r²SCAN gives CsKZrF₆ (F-43m) an atomic volume of 22 A^3/atom.
rev-vdW-DF2 gives GaAlO₃ (R3m) (+1% biaxial strain in the (0001) plane) a calculated min. direct gap of 2.081 eV. Experiment gives GaAlO3 (alloy, R-3c) a band gap of 6.45 eV (film, XPS energy-loss onset).